Ir2MoO6 [P42/mnm, No. 136] was studied in r2SCAN+U, where its shear modulus equals 101 GPa and its Young's modulus equals 271 GPa.
Within DFT-r2SCAN, Al2GaB2P5 [Cm, No. 8] (ε_[010] = +4.5%, uniaxial) is found to have a volume of 17.1 Å³ per atom.
Mg3Cu8Ag [P3m1, No. 156] was studied in DFT-r2SCAN, where its resistivity times mean free path along worst axis equals 10.9 ×10⁻¹⁶ Ω m².
amorphous B0.11C0.56H0.33 (ρ = 2.242 g/cm³) was studied in r2SCAN+rVV10 (remark: a learned potential made the glass; the glass is under strong stress), where its Cahill-Pohl minimum thermal conductivity at 300 K equals 2.0 W/(m K), its Cahill-Pohl minimum thermal conductivity at high temperature equals 4.3 W/(m K), its longitudinal speed of sound equals 12.1 km/s and its transverse speed of sound equals 6.85 km/s.
TiSi2-type RuAl2 was studied in DFT-r2SCAN, where its r2SCAN gap without the coupling equals 0.17 eV. Experiment gives it a band gap of 0.3 eV (polycrystal, 95% dense, Arrhenius fit of resistivity above 500 K).
a (201)-oriented SbAsTe3 surface [C2/m, No. 12] (top layer Te, then Te and As) was studied in r2SCAN+rVV10, where its outer atoms move out from slab middle (Te) equals 0.01 Å.
Ba2SeH2 [I4/mmm] (-0.8% uniaxial strain along [100]) was studied in DFT-HSE06, where its calculated band gap equals 2.95 eV.
Within r2SCAN+rVV10 with HSE06 band edges, cubic ZnS(110)/AgAlS2(101), coincidence cell 2 is found to have a valence offset (film less substrate) of 0.179 eV and a conduction offset (film less substrate) of 0.391 eV.
Mg5Ga6O14 [P-1, No. 2] was studied in DFT-r2SCAN, where its density equals 5.08 g/cm³, its energy above competing phases equals 36 meV/atom and its cohesive energy equals 5.06 eV/atom.
TaHSeS [R3m, No. 160] was studied in r2SCAN+rVV10, where its electron density of states mass equals 2.1 m_e, its effective density of conduction states at 300 K equals 7.4e+19 per cm³, its distance to the next conduction band equals 0.76 eV, its hole mass equals 0.76 m_e, its hole density of states mass equals 2.6 m_e and its effective density of valence states at 300 K equals 1e+20 per cm³.
Within DFT-r2SCAN, ZrTi2Ga [P4/mmm, No. 123] is found to have a unscreened plasma energy of free electrons of 2.38 eV, a least unscreened plasma energy over polarisations of 2.15 eV, a lowest plasmon of 16.15 eV, a sunlight absorbed by an opaque piece of 40 %, a daylight through a 10 nm film of 20 % and a width of hyperbolic range of 0.00 eV.
Within a dielectric-dependent hybrid with spin–orbit coupling, a β-Al0.5In0.25Ga1.25O3/β-AlxIn1−xGaO3 (x = 0.75) heterostructure on β-Al0.75Ga1.25O3(−201) (remark: this method failed a lab check: barrier for holes) is found to have a hole barrier from the first layer into the second of 0.116 eV.
NaCaLaF6 [P3] was studied in DFT-PBEsol, where its lowest optical phonon at the zone centre (negative if imaginary) equals 88.63 cm⁻¹, its mean electronic relative permittivity equals 2.500, its long-wavelength refractive index (mean over directions) equals 1.581 and its birefringence (extraordinary less ordinary index) equals 0.030.
Within DFT-r2SCAN, BaSn(PO4)2 [C2/m] is found to have a shear modulus of 41.6 GPa, a Young's modulus of 104 GPa, a Poisson ratio of 0.25, a density of 4.34 g/cm³, a hydrostatic bulk modulus of 58.4 GPa and a universal anisotropy index of 0.89. Experiment gives it a density of 4.369 g/cm³ (single crystal, 298 K, X-ray density, single-crystal X-ray diffraction).
Within r2SCAN+D4, V_Zn[0] (site 2 of 2) in MgCdZn4O6 [P3, No. 143] (relative to the pure elements, supercell of 36 atoms) is found to have a formation energy of 6.77 eV.
V5CrMn4 [P4/mmm, No. 123] was studied in DFT-r2SCAN, where its plasma frequency equals 3.61 eV, its rms Fermi velocity equals 3.87 ×10⁵ m/s, its resistivity times mean free path equals 16.4 ×10⁻¹⁶ Ω m², its lowest plasma frequency equals 3.14 eV, its highest plasma frequency equals 3.83 eV and its resistivity times mean free path along best axis equals 14.4 ×10⁻¹⁶ Ω m².
Ti2CoPd2Si4 [P-3m1, No. 164] (ε_[11-20] = -0.8%, uniaxial) was studied in PBEsol+DMFT, where its largest lasting moment of a d shell in the paramagnet equals 0.176 μB, its largest instantaneous moment of a d shell equals 1.627 μB and its mass enhancement of the quasiparticles equals 1.145.
Within DFT-r2SCAN, AgVAsO6 [C2/c, No. 15] (300 K) is found to have a lattice thermal conductivity within one 100 nm grain (a) of 5.7 W/(m K), a lattice thermal conductivity within one 100 nm grain (b) of 4.8 W/(m K) and a lattice thermal conductivity within one 100 nm grain (c) of 2.7 W/(m K).
CaHf2WO8 [Cmmm, No. 65] was studied in DFT-r2SCAN, where its formation energy equals -3.22 eV per atom.
ScIn2NpO8 [Cmmm, No. 65] was studied in r2SCAN shifted to the HSE06 gap with spin–orbit coupling, where its refractive index at long wavelengths equals 2.19, its electronic permittivity equals 4.78, its refractive index at 589 nm equals 2.35, its birefringence at long wavelengths equals 0.176, its birefringence at 589 nm equals 0.205 and its onset of direct absorption at 1 per μm equals 2.27 eV.
Within DFT-HSE06, V_O in Ta2W2O11 [R-3m, No. 166] (Wyckoff position 18h (0.16, 0.84, 0.08)) (remark: further charges may be stable) is found to have a transition level above valence band (+2/+1) of 3.12 eV, a transition level below conduction band (+2/+1) of 1.19 eV, a transition level above valence band (+1/0) of 3.25 eV and a transition level below conduction band (+1/0) of 1.05 eV.
Within DFT-HSE06, K2AgBi [Cmcm, No. 63] is found to have an electronic permittivity of 7.34, a refractive index of 2.71, a birefringence of 0.551, a reflectance below the gap of 0.212 and an electronic polarisability of 22.5 Å³ per formula unit.
Within rVV10, a two-dimensional crystal of HfSSe [C2/m, No. 12] (3-layer-thick film) is found to have a surface electron affinity of 5.26 eV.
Fm-3m TbAs(100) on Pm-3m Ni3Si(110), fit 2 was studied in r2SCAN+rVV10, where its work of separation equals 2.70 J/m², its shortest distance across equals 2.31 Å and its contact potential equals -0.528 eV.